We ran r2SCAN on V₃Cr₃Ga₂ [Pmm2] and found that its computed electronic band gap is 0.00 eV. We ran HSE06 on LaZrAg₂Sb₂ [P3̄m1] and found that its computed electronic band gap is 0.00 eV. We ran GW (G0W0@HSE06) on MgHgBe₂Te₄ [P3m1] and found that its computed electronic band gap is 1.95 eV. We ran r2SCAN+rVV10 on PdSe₄S₂Br₂ [P1̄] and found that its computed electronic band gap is 1.07 eV. We ran r2SCAN on Pd5SnGe [P4/mmm] and found that its computed electronic band gap is 0.00 eV. We ran DD-RSH-CAM on LaScO₃ [R3̄] and found that its computed electronic band gap is 6.77 eV. As measured, LaScO3 (Pnma) has a band gap of 6.0 eV (onset of optical conductivity). When VW [Pm3̄m] is calculated with r2SCAN, the computed electronic band gap is 0.00 eV. When C₇H₅F₂NO [P2₁] (at p = 6 GPa) is calculated with r2SCAN+D3(BJ)-ATM, the computed electronic band gap is 3.49 eV.